Computed values

We ran PBE on Cu3 Hf1 Li1 Se4 in P-43m, cubic and found that its ΔE_f is -0.72 eV atom⁻¹. We ran r2SCAN on CaFe2Se4 in P4/nbm and found that its net magnetization is 0.00 μ_B/atom. We ran GFN1-xTB (tight binding) on white tin (Sn) and found that its V/N is 22.2 Å³/atom. As measured, Sn (I41/amd) has a volume of 27.05 Å³/atom (diffraction). When InGaBP3 in Imm2 is calculated with PBEsol, the bulk elastic modulus is 95 GPa. We ran r2SCAN+rVV10 on Cs1 F3 Tl1 in Fm-3m, cubic and found that its bulk elastic modulus is 40 GPa. When Rb2MnH5 in P4/mmm is calculated with r2SCAN, the net magnetization is 0.00 μ_B/atom. We ran WC on Cd2 Mg2 S1 Te3 in Pmm2, orthorhombic (remark: doubtful: it includes the strain energy of another functional's geometry) and found that its ΔE_f is -0.67 eV atom⁻¹. We ran PBE+D3(BJ) on Mo1 S1 Se3 W1 in P3m1, trigonal ((0001)-plane biaxial strain: -0.75%) and found that its relative change in the (0001) interplanar spacing is 0.290 %. We ran PBEsol on Ru2 Ti1 V1 in Fm-3m, cubic and found that its VRH shear modulus G is 106.2 GPa, its Hill Young's modulus E_H is 279.7 GPa, its highest Gamma-point phonon wavenumber of the calculated cell is 246.9 cm^-1, its enthalpy of mixing ΔH_mix from the Pm-3m end members VRu and TiRu is 14.87 meV/atom, its Hill-averaged Poisson ratio is 0.317 and its longitudinal sound velocity v_l (polycrystalline) is 6.561 km/s. When AlB2-type TaB2 is calculated with PET-MAD-S 1.6 (machine-learned potential), the V/N is 9.1 Å³/atom. In experiments on it, the volume is 8.98 Å³/atom (diffraction). When Ca1 Mn4 Si4 Y3 in P4mm, tetragonal is calculated with r2SCAN, the density is 4.51 g/cm3, the cohesive energy per atom is 4.45 eV atom⁻¹ and the density of states at the Fermi energy is 0.52 per eV per atom. We ran HSE06 on RbScS2 in R-3m and found that its ΔE_f is -1.91 eV atom⁻¹. When Ac1 Te2 in P4/nmm, tetragonal is calculated with PBE, the density is 7.65 g/cm3, the ΔE vs. competing phases is -33 meV/atom, the cohesive energy per atom is 4.25 eV atom⁻¹ and the density of states at the Fermi energy is 0.19 per eV per atom. We ran HSE06 on As2 O7 Pb2 in C2, monoclinic and found that its calculated lowest direct bandgap is 3.65 eV. When B7 Co4 Ta7 Te2 in Cm, monoclinic is calculated with r2SCAN+rVV10, the ΔE_f is -0.57 eV atom⁻¹. We ran r2SCAN+D3(BJ)-ATM on Al4 Ga1 P5 in Imm2, orthorhombic and found that its calculated max. energy gap near E_F is 1.909 eV and its calculated HOMO-LUMO energy gap ΔE_HL is 1.909 eV. We ran PET-OMAD-S (machine-learned potential) on Al3 In1 in Pm-3m, cubic and found that its bulk elastic modulus is 65 GPa. When LiFePt2 in I4/mmm is calculated with r2SCAN, the density is 13.95 g/cm3, the cohesive energy per atom is 4.90 eV atom⁻¹ and the density of states at the Fermi energy is 0.301 per eV per atom. When Cs6 O6 W1 in R-3, rhombohedral is calculated with HSE06, the calculated lowest direct bandgap is 3.34 eV. We ran LDA on As1 B1 In1 N1 in R3m, rhombohedral and found that its V/N is 14.4 Å³/atom. When Gd1 Ge1 Sc1 in Pnma, orthorhombic is calculated with r2SCAN, the density is 6.48 g/cm3, the ΔE vs. competing phases is -69 meV/atom, the cohesive energy per atom is 4.84 eV atom⁻¹ and the density of states at the Fermi energy is 0.34 per eV per atom. When stannite Cu2CdSnSe4 in I-42m, tetragonal is calculated with r2SCAN, the net magnetization is 0.00 μ_B/atom. When LuCoSi2 in P63/mmc is calculated with r2SCAN, the density is 8.03 g/cm3, the cohesive energy per atom is 5.33 eV atom⁻¹ and the density of states at the Fermi energy is 0.135 per eV per atom. When Cu2 Li1 S4 Sb1 in I-4, tetragonal is calculated with HSE06, the calculated band gap E_g is 1.46 eV. When Ag1 I4 Tl3 in I-43m, cubic is calculated with r2SCAN+rVV10, the net magnetization is 0.00 μ_B/atom. When Ti2MoAl in Fm-3m is calculated with r2SCAN, the density is 5.72 g/cm3, the cohesive energy per atom is 5.00 eV atom⁻¹ and the density of states at the Fermi energy is 0.74 per eV per atom. When Bi2 K1 Na1 in P4/mmm, tetragonal is calculated with r2SCAN+rVV10, the density is 6.47 g/cm3, the ΔE vs. competing phases is 54 meV/atom, the cohesive energy per atom is 2.17 eV atom⁻¹ and the density of states at the Fermi energy is 0.40 per eV per atom. When Ba3SrCuO5 in Pmmn is calculated with r2SCAN, the density is 5.93 g/cm3, the ΔE vs. competing phases is 21 meV/atom and the cohesive energy per atom is 5.04 eV atom⁻¹. We ran r2SCAN on Ge1 N2 Se2 Th2 in R-3m, rhombohedral and found that its density is 8.13 g/cm3, its ΔE vs. competing phases is 67 meV/atom and its cohesive energy per atom is 5.93 eV atom⁻¹. We ran r2SCAN on N3 O1 Ti4 in R-3m, rhombohedral and found that its logarithmic moment ω_log of the Eliashberg spectral function at the r2SCAN level is 23.6 meV, its λ_L (clean limit) is 47 nm, its intrinsic coherence length ξ_0 from r²SCAN is 25 nm, its relative spread of the superconducting gap Δ_k across the Fermi surface in r2SCAN is 62 % and its electron–phonon coupling constant times mean square phonon energy in r2SCAN is 984 meV². When NaLu2NbO6 in Pnnm is calculated with HSE06, the calculated lowest direct bandgap is 5.00 eV, the density is 6.97 g/cm3 and the ΔE vs. competing phases is 35 meV/atom. When F6 Mg1 Po1 in R-3, rhombohedral is calculated with PBEsol, the ΔE_f is -2.69 eV atom⁻¹.